Task: estimate the PBEsol result for Sr$_{2}$SiF$_{8}$ in #12 (+3% uniaxial strain along [001], other dimensions held).
Answer: frequency of the lowest Γ-point optical mode (negative values denote imaginary frequencies) 79.74 cm⁻¹

Task: estimate the HSE06 result for CsNbOBrCl$_{3}$ in #1 (on the lattice of CsVOBrCl3).
Answer: frequency of the lowest Γ-point optical mode (negative values denote imaginary frequencies) 31.02 cm⁻¹

Q: What does PBE0 give for Rb$_{2}$ZnGeTe$_{4}$ in #121?
A: The frequency of the lowest Γ-point optical mode (negative values denote imaginary frequencies) is 43.99 cm⁻¹.

Q: What does PBEsol0 give for BaZrSb$_{2}$O$_{8}$ in #164?
A: The frequency of the lowest Γ-point optical mode (negative values denote imaginary frequencies) is -74.24 cm⁻¹.

Task: estimate the r²SCAN result for CdHOBr in P63mc.
Answer: frequency of the lowest Γ-point optical mode (negative values denote imaginary frequencies) 30.99 cm⁻¹, one-third of the trace of the high-frequency dielectric tensor 3.784, direction-averaged n(0) 1.945 and n$_{e}$ − n$_{o}$ -0.076

Task: estimate the SevenNet-0 (machine-learned potential) result for ordered Hf$_{0.5}$Ti$_{0.5}$Ni$_{3}$ in #65.
Answer: frequency of the lowest Γ-point optical mode (negative values denote imaginary frequencies) 89.84 cm⁻¹

Task: estimate the r²SCAN result for Cu2ZnSnS4 in I-42m.
Answer: frequency of the lowest Γ-point optical mode (negative values denote imaginary frequencies) 75.18 cm⁻¹, κ$_{l}$,avg (300 K) 9.820 W/m·K, κ$_{L}$ perpendicular to c at 300 K 10.14 W/m·K, lattice thermal conductivity parallel to c (300 K) 9.184 W/m·K and directionally averaged lattice thermal conductivity at 300 K without isotope scattering 9.945 W/m·K
Experiment gives it a thermal conductivity of 3 W/(m K) (300 K, measured total conductivity of a poor electrical conductor).

Task: estimate the PET-MAD-S 1.6 (machine-learned potential) result for Y$_{4}$Rh$_{2}$Au in #166.
Answer: frequency of the lowest Γ-point optical mode (negative values denote imaginary frequencies) 72.86 cm⁻¹